{"compound": "Pt4NiCo5", "space_group": "Cmmm", "method": "EAM (force field)", "bulk modulus [GPa]": 214}
{"compound": "InHf4N3", "space_group": "P-6m2", "method": "r2SCAN", "bulk modulus [GPa]": 195}
{"compound": "SrCu9Zn4", "space_group": "I4/mcm", "method": "r2SCAN", "bulk modulus [GPa]": 108}
{"compound": "Ag3AlF6", "space_group": "P2_1/c", "method": "r2SCAN", "bulk modulus [GPa]": 68}
{"compound": "TiNi", "space_group": "Pnma", "method": "r2SCAN", "bulk modulus [GPa]": 152, "experiment": "TiNi (B2, Pm-3m): bulk modulus = 140 GPa"}
{"compound": "Mg2Au6Ga", "space_group": "P4_2/mnm", "method": "r2SCAN", "bulk modulus [GPa]": 119}
{"compound": "TiWNi6", "space_group": "P-6m2", "method": "r2SCAN", "bulk modulus [GPa]": 242}
{"compound": "Sc6PdTe2", "space_group": "P-62m", "method": "r2SCAN", "bulk modulus [GPa]": 78}
{"compound": "C10H11NO4", "space_group": "P-1", "method": "r2SCAN+rVV10", "bulk modulus [GPa]": 16}
{"compound": "CuMnGaS3", "space_group": "Cm", "method": "r2SCAN", "bulk modulus [GPa]": 75}
{"compound": "AlTi3N4", "space_group": "Pm-3m", "method": "r2SCAN+rVV10", "bulk modulus [GPa]": 291}
{"compound": "KAu(SO4)2", "space_group": "C2/c", "method": "r2SCAN", "bulk modulus [GPa]": 25}
{"compound": "Ag2CdSiS3Te", "space_group": "Cm", "method": "PET-MAD-S 1.6 (machine-learned potential)", "bulk modulus [GPa]": 51}
{"compound": "Li3SrCuTe3", "space_group": "R3m", "method": "r2SCAN+rVV10", "bulk modulus [GPa]": 37}
{"compound": "Ti3WC4", "space_group": "I4/mmm", "method": "r2SCAN", "bulk modulus [GPa]": 301}
{"compound": "Sc5Ir6Zn", "space_group": "Immm", "method": "r2SCAN", "bulk modulus [GPa]": 184}
{"compound": "W7Cr6", "space_group": "R-3m", "method": "r2SCAN", "bulk modulus [GPa]": 301}
{"compound": "double perovskite Ba2TmNbO6", "method": "r2SCAN", "bulk modulus [GPa]": 155}
{"compound": "alpha-BiB3O6", "method": "RPBE, Reuss's bound, as under hydrostatic pressure", "remark": "it relaxed far from the starting structure", "bulk modulus [GPa]": 30, "experiment": "bulk modulus = 38 GPa (high-pressure powder XRD)"}
{"compound": "Ba3GeO", "space_group": "Pm-3m", "method": "r2SCAN+rVV10", "bulk modulus [GPa]": 44}
{"compound": "CaFeIrGe2", "space_group": "I-4m2", "method": "r2SCAN", "bulk modulus [GPa]": 108}
{"compound": "CdZn7S7Se", "space_group": "P3m1", "method": "PBEsol", "bulk modulus [GPa]": 74}
{"compound": "Au4InBi2Sb", "space_group": "I4/mmm", "method": "r2SCAN+rVV10", "bulk modulus [GPa]": 86}
{"compound": "Ag3Zn2Ga2", "space_group": "C2/m", "method": "r2SCAN", "bulk modulus [GPa]": 89}
{"compound": "ThTiGe3", "space_group": "P6_3/mmc", "method": "r2SCAN", "bulk modulus [GPa]": 114}
{"compound": "Mo6GaSi", "space_group": "Pm-3", "method": "PBEsol", "bulk modulus [GPa]": 258}
{"compound": "C7H7NO3S", "space_group": "P-1", "method": "r2SCAN+rVV10", "bulk modulus [GPa]": 15}
{"compound": "CsGaCdBr6", "space_group": "P312", "method": "MACE-MPA-0 (machine-learned potential)", "bulk modulus [GPa]": 10}
{"compound": "SrLaAgSe3", "space_group": "Pnma", "method": "r2SCAN+rVV10", "bulk modulus [GPa]": 46}
{"compound": "LaNiRhSnP", "space_group": "P4/nmm", "method": "r2SCAN", "bulk modulus [GPa]": 128}
{"compound": "Y3AlB", "space_group": "Pm-3m", "method": "PBEsol", "bulk modulus [GPa]": 64}
{"compound": "Y3FeZn2", "space_group": "P4/mmm", "method": "PBEsol", "bulk modulus [GPa]": 65}